Calculated properties

According to r2SCAN, BiCaO2At (No. 107) has a r2SCAN gap without the coupling of 1.57 eV.

According to r2SCAN+rVV10, UAc2Na3Te6 (No. 12) has a formation energy of -1.48 eV/atom.

According to r2SCAN, PtCo2Sc3 (No. 123) has a states at the Fermi level per eV per atom of its element (Sc 3d) of 0.32, a states at the Fermi level per eV per atom of its element (Co 3d) of 0.12 and a states at the Fermi level per eV per atom of its element (Pt 5d) of 0.13.

At the r2SCAN level, CuEuSF (No. 129) shows a volume of 16.3 Å³/atom. Experimentally, CuEuSF (P4/nmm) has a volume of 16.85 Å³/atom (diffraction).

At the r2SCAN level, Ba2Mg5In3 (P-4m2) shows a mean Bader basin volume (Ba) of 31.4 Å³, a mean Bader basin volume (Mg) of 24.8 Å³ and a mean Bader basin volume (In) of 39.6 Å³.

At the r2SCAN level, InTi3S6 (R-3) shows a reflectance (450 nm) of 23 %, a reflectance (550 nm) of 34 %, a reflectance (633 nm) of 36 % and a reflectance (650 nm) of 35 %.

At the r2SCAN+rVV10 level, RbSb2F7 (P21/c) shows a field gradient Vzz (Rb) of 3.20 ×10²¹ V/m², a field gradient's asymmetry (Rb) of 0.81, a quadrupole coupling size (Rb) of 10.3 MHz and a highest NQR line (Rb) of 5.70 MHz.

According to DD-RSH-CAM, the point defect Al_Be in BeMgSi2P4 (No. 82) has a transition level above valence band (+1/0) of 2.04 eV and a transition level below conduction band (+1/0) of 0.05 eV.